{"formula": "CaMg₅Se₆", "sg": "C2/m", "xc": "PET-MAD-S 1.6 (machine-learned potential)", "V/N [Å³ per atom]": 21.5}
{"formula": "Hg(AsF₆)F", "sg": "P2₁/c", "xc": "r²SCAN+rVV10", "V/N [Å³ per atom]": 14.0, "experiment": "volume 14.90 Å³/atom (150 K, diffraction)"}
{"formula": "ammonia borane", "sg": "Cmc2₁", "xc": "r²SCAN+rVV10", "V/N [Å³ per atom]": 7.4, "experiment": "NH3BH3 (Pmn21): volume 8.22 Å³/atom (200 K, diffraction)"}
{"formula": "Ir₆NiRu", "sg": "Cmmm", "case": "(001) plane strained biaxially by +2.4%", "xc": "r2SCAN", "V/N [Å³ per atom]": 14.3}
{"formula": "Cu₂InGaO₄", "sg": "C2/m", "xc": "LDA", "V/N [Å³ per atom]": 12.1}
{"formula": "IrPdNi₅", "sg": "Imm2", "xc": "PBEsol", "V/N [Å³ per atom]": 11.7}
{"formula": "MgTi2O4", "sg": "P1", "xc": "r²SCAN+U", "V/N [Å³ per atom]": 11.1}
{"formula": "SrTiCl6", "sg": "R-3m", "xc": "r2SCAN", "V/N [Å³ per atom]": 32.7}